Computed values

According to a learned potential, harmonic, on a structure that the potential relaxed and DFT didn't, orthorhombic Ba$_{2}$AgAuPb$_{6}$ [Amm2] (element: Ba) has a lowest optical phonon at Γ (negative if imaginary) by a learned potential of 21 cm⁻¹, a highest phonon at Γ without the LO shift by a learned potential of 143 cm⁻¹, a lowest phonon among the waves that double the cell (negative if imaginary) by a learned potential of 18 cm⁻¹, a most imaginary phonon (negative, or 0 if there is none) by a learned potential of 0 cm⁻¹, a top of the phonon spectrum by a learned potential of 144 cm⁻¹ and a mean phonon frequency by a learned potential of 71 cm⁻¹.
According to r2SCAN meta-GGA, orthorhombic KNbO$_{3}$ [Pnma] has an energy of formation of -2.8 eV per atom. Experiment gives KNbO3 (orthorhombic perovskite, Amm2) a formation enthalpy of -1336 kJ/mol (powder, 298 K, oxide melt solution calorimetry with thermochemical cycle).
At the GGA-PBEsol level, omega-Ti ([1$\bar{1}$00] axis strained uniaxially by +1%) shows an electron-phonon coupling constant λ of 0.463 and an electrons' mean free path at 300 K of 3.188 nm. In experiments on unstrained Ti (hcp, P63/mmc), the electron–phonon coupling constant is 0.38.
At the HSE (25% exact exchange in Si, 33% in Ge) defect energies with mass action level, silicon containing 10^20.1 Ga atoms/cm³ and 10^20 Sn atoms/cm³ as grown in a 10^−3 bar hydrogen ambient at 1200 °C shows a log10 of the holes per cm³ of 20.10.